Computed values

[GW (G0W0@PBE)] sphalerite (zinc sulphide), shear strain of +4.5% between the [001] and [110] directions: calculated band gap = 3.2 eV [experiment: unstrained ZnS (zincblende, F-43m): band gap = 3.8 eV (direct)]
[r²SCAN] BaIn2Pd (Cmcm): volume = 27 Å³/atom
[GGA-PBEsol] K4Li3Be3(BF4)F12 (P1): formation energy = -3.1 eV/atom
[rev-vdW-DF2] Nb2S6TaTl2 (R32): volume = 22 Å³/atom
[the RPA on the volume (on PBEsol's orbitals)] Ac3Fr2Po4Sb (R-3m): volume by the RPA = 45.97 Å³ per atom
[LDA] GaN2Y (I-42d): electron effective mass = 0.55 m_e
[r²SCAN] Hg7O36Sr5Ti12 (Immm): density = 7.15 g/cm³, energy above competing phases = 41 meV/atom
[band alignment in G0W0 (on r²SCAN's bands)] (001)-oriented Ba3Cl2In2O5 surface (I4/mmm): surface ionisation energy by G0W0 = 6.56 eV, surface electron affinity by G0W0 at the most stable face = 3.12 eV
[r²SCAN] CHf3In (Pm-3m): share of sunlight that a flat surface absorbs = 53 %, plasmonic quality −ε1/ε2 at 633 nm = 0.00, reflectance at 633 nm = 41 %, transmittance of daylight through a film 10 nm thick = 27 %
[GGA-PBEsol] AlZr (R-3m): volume = 19 Å³/atom
[revTPSS] ordered Ga0.75Al0.25N (Amm2): hole mass (harmonic mean over directions) = 0.455 m_e
[HSE] BeLi7N7Zn6 (R3): density = 4.72 g/cm³, energy above competing phases = 39 meV/atom
[r²SCAN] C4MoVW2 (Pmm2): lowest optical phonon at the zone centre (negative if imaginary) = 169.2 cm⁻¹
[LDA] hcp La (P63/mmc): density of states within about 0.2 eV of the Fermi level = 1.875 states/eV per atom, mean Fermi velocity = 3.324 10⁵ m/s
[SevenNet-0 (machine-learned potential)] TiAgAl2 (I-4m2): elastic constant C44 = 24.03 GPa, Poisson's ratio (Hill average) = 0.414, longitudinal speed of sound in a polycrystal = 4.619 km/s, transverse speed of sound in a polycrystal = 1.767 km/s, elastic Debye temperature = 234.5 K
[HSE] Rb2S5Sn2 (Cmcm): calculated band gap = 3.2 eV
[r²SCAN] antiperovskite CInSc3: formation energy = -0.9 eV/atom
[r²SCAN+U] Ba6Co6O17 (Cm): largest atomic moment = 2.88 μB, magnetisation = 0.00 T, lead of parallel spins over the best other order = -38 meV per magnetic atom
[r²SCAN] AlRhTm (Pnma) (remark: 4f moments left out): magnetic moment = 0.0 μB/atom
[r²SCAN] Pd2RhSe6 (P-31m): calculated band gap = 0.0 eV
[VASP (PBEsol)] CdTe with 10^16.9 silver dopant atoms per cubic centimetre, synthesized at 620 °C with the anion share set to 1: log10 of the holes per cm³ = 17.39, acceptor level = 0.0528 eV, log10 of the compensating charge per cm³ = 12.55, supersaturation = -0.812 eV
[HSE06@PBE] quicklime (CaO), +1.5% uniaxial deformation along [001]: calculated smallest direct gap = 6.003 eV [experiment: unstrained CaO (Fm-3m): smallest direct gap = 7.08 eV (assigned to Γ though others put the least direct gap at X, at an unstated temperature)]
[r²SCAN] MnN4Ti3 (Pm-3m): volume = 9 Å³/atom
[GGA-PBEsol] B2PSb (R3m): lattice constant a = 3.452 Å, lattice constant c = 17.00 Å, density = 4.952 g/cm³, mean distance to the nearest neighbour = 2.026 Å, shortest distance from B to its first shell of neighbours = 1.926 Å, longest distance from B to its first shell of neighbours = 2.277 Å
[PW91+SOC] cubic magnesium stannide, biaxial ε_∥ = -1%, (001) plane: density of states within about 0.2 eV of the Fermi level = 0.090 states/eV per atom
[rev-vdW-DF2] BN (P-6m2), sheet, 5 layers: cleavage energy = 0.4 J/m2
[GGA-PBE] ottemannite (Sn2S3) (Pnma): volume = 26 Å³/atom [experiment: volume = 23.34 Å³/atom (diffraction)]
[r²SCAN] BiFO2Pb (Cm): volume = 18 Å³/atom
[r²SCAN] KZn(SO4)Cl (P4/n): formation energy = -1.8 eV/atom
[r²SCAN+rVV10] SiCH2Cl2 (Cc): highest vibration at Γ, without the longitudinal shift = 3054 cm⁻¹, strongest Raman line between 120 and 400 cm⁻¹ = 251 cm⁻¹, scattering efficiency of the strongest Raman line between 120 and 400 cm⁻¹ = 28.0 10⁻⁹ per cm and steradian, scattering efficiency of all the Raman lines between 120 and 400 cm⁻¹, longitudinal ones aside = 137.8 10⁻⁹ per cm and steradian, share of the strongest Raman line between 120 and 400 cm⁻¹ in the spectrum's area = 6 %
[GGA-PBEsol] K2NbP2 (Ibam): density = 2.65 g/cm³, states at Fermi level = 0.26 per eV per atom
[r²SCAN] CTiZr (R3m): resistivity at 300 K = 29 μΩ cm